* tetragonal intermetallic V₅MoFe₂ (I4/mmm): r2SCAN formation energy -0.08 eV atom⁻¹
* orthorhombic V₂CrTcNiAlB₄ (Pmm2): r2SCAN formation energy -0.62 eV atom⁻¹
* tetragonal intermetallic Ni₅Cu₂Zn (I4/mmm): r2SCAN formation energy -0.03 eV atom⁻¹
* monoclinic Rb₂Cd₂OSe₂ (C2/m): SevenNet-l3i5 (machine-learned potential) formation energy -1.00 eV atom⁻¹
* cubic barium bismuth oxide Ba₃Bi₄O₁₂ (Im3̄m): r2SCAN formation energy -1.74 eV atom⁻¹
* tetragonal intermetallic VAu (P4/nmm): HSE06 (remark: doubtful: it includes the strain energy of another functional's geometry) formation energy -0.07 eV atom⁻¹
* CuSn2 (Pnnm): rev-vdW-DF2 (remark: doubtful: it includes the strain energy of another functional's geometry) formation energy 0.12 eV atom⁻¹
* orthorhombic intermetallic Sc₂MgPd₂ (Immm): r2SCAN formation energy -0.70 eV atom⁻¹
* LuV₀.₂₅P₀.₇₅O₄ (I4₁/amd), random-alloy phase: r2SCAN formation energy -3.25 eV atom⁻¹
* Ce2Rh (R-3m): SevenNet-0 (machine-learned potential) (remark: doubtful: it relaxed to a cell whose proportions differ from the given one's by over 8%) formation energy -0.45 eV atom⁻¹
* orthorhombic PdSe₂: r2SCAN+rVV10 formation energy -0.31 eV atom⁻¹
* monoclinic SbBO₃ (Pc): HSE06 formation energy -1.84 eV atom⁻¹
* tetragonal intermetallic RhPt₈ (I4/mmm): SCAN+rVV10 (remark: doubtful: it includes the strain energy of another functional's geometry) formation energy 0.00 eV atom⁻¹
* tetragonal barium magnesium zinc germanide Ba₂Mg₃ZnGe₄ (P4̄m2): r2SCAN formation energy -0.48 eV atom⁻¹
* orthorhombic intermetallic ScCu₂Ag₂Sn (Imm2), 1/1 superlattice: rMS-RPBEl (remark: doubtful: it includes the strain energy of another functional's geometry) formation energy -0.17 eV atom⁻¹
* monoclinic intermetallic MgAgAu₂Zn (P2₁/m): r2SCAN formation energy -0.30 eV atom⁻¹
* rhombohedral intermetallic Ca₃Pd₈Ga (R3m): r2SCAN formation energy -0.60 eV atom⁻¹
* tetragonal intermetallic Sr₄Al₅La (P4/mmm): SOGGA formation energy -0.10 eV atom⁻¹
* cubic Laves phase GdFe₂: AM05 formation energy -0.04 eV atom⁻¹ [experiment: formation enthalpy -35 kJ/mol (at 298 K, by solution calorimetry)]
* WRu2Co (P4/mmm): HSE06 (remark: doubtful: it includes the strain energy of another functional's geometry) formation energy 0.15 eV atom⁻¹
* Ti3Mo2 (I4/mmm): r2SCAN formation energy -0.02 eV atom⁻¹
* monoclinic magnesium ruthenium silicide Mg₂RuSi₂ (C2/m): r2SCAN formation energy -0.37 eV atom⁻¹
* monoclinic SrTe₂F₁₀ (C2/c): r2SCAN+rVV10 formation energy -2.77 eV atom⁻¹
* RhGa3 (P42/mnm): r2SCAN formation energy -0.43 eV atom⁻¹ [experiment: formation enthalpy -179.6 kJ/mol (powder, high-temperature direct synthesis calorimetry)]